Calculated properties

We ran DD-RSH-CAM on Hf3SnO8 (I-42m) (+3.6% biaxial strain in the (001) plane) and found that its computed band gap is 6.02 eV.

When RhAsS (P213) is calculated with HSE06, the computed band gap is 1.95 eV. In experiments on RhAsS (phase not stated), the band gap is 1.2 eV.

We ran PBEsol on In8Bi3P5 (I-4m2) and found that its computed band gap is 0.00 eV.

When La3GaO (Pm-3m) (on the lattice of La3AlO) is calculated with HSE06, the computed band gap is 0.00 eV.

We ran HSE06 on Mg2AsN3 (Cmc21) and found that its computed band gap is 4.10 eV.

We ran HSE06 on Na2MgPuS4 (P2/m) and found that its computed band gap is 1.96 eV.

When GeBiSbTe4 (P21/m) is calculated with r²SCANh, the computed band gap is 0.89 eV. Measurements on GeBiSbTe4 (trigonal, R-3m) find a band gap of 0.2 eV.

When GdLuCu2Ge2 (P3m1) is calculated with HSE06, the computed band gap is 0.00 eV.

We ran HSEsol on Ag3In2I5 (C2/m) and found that its computed band gap is 1.94 eV.

When K3IrO4 (I4/mmm) is calculated with HSE06, the computed band gap is 1.50 eV.

When ZnO (I4/m) is calculated with HSE06, the computed band gap is 2.81 eV. Measurements on ZnO (P63mc) find a band gap of 3.4 eV (298 K).

When TiSn3S8 (P3m1) is calculated with MVS, the computed band gap is 0.87 eV.

When Sr4ThN4 (C2/m) is calculated with HSE06, the computed band gap is 0.36 eV.

We ran AM05 on Zn2Ga2O5 (R3m) (+3% biaxial strain in the (10-10) plane, other dimensions held) and found that its computed band gap is 0.98 eV.

When LiHg2InS4 (I-4) is calculated with HSE06, the computed band gap is 1.88 eV.

When Sc3AlO6 (R-3) is calculated with HSE06, the computed band gap is 6.29 eV.

We ran HSE06+D3 on zinc-blende BeTe and found that its computed band gap is 2.53 eV. In experiments on BeTe (F-43m), the band gap is 2.8 eV (zinc blende, 300 K, indirect, optical reflection).

When NaYP2S6 (P-1) is calculated with HSE06, the computed band gap is 3.57 eV.

We ran HSE06 on Ca2EuRuO6 (Pc) and found that its computed band gap is 2.48 eV.

When Ag2ZnSiS2Te2 (C2) is calculated with HSE06, the computed band gap is 1.64 eV.

We ran HSE06 on KCrP2S7 (C2) and found that its computed band gap is 3.05 eV.

When pyrochlore Bi2Zr2O7 is calculated with HSE06, the computed band gap is 4.03 eV. Experiment gives Bi2Zr2O7 (defect fluorite, Fm-3m) a band gap of 2.27 eV (powder, UV-Vis-NIR diffuse reflectance).

We ran HISS on AgTi4 (I4/mmm) (+4.5% shear strain between [100] and [001]) and found that its computed band gap is 0.00 eV.

When NbMo4Cr (P4/mmm) is calculated with r²SCAN+rVV10, the computed band gap is 0.00 eV.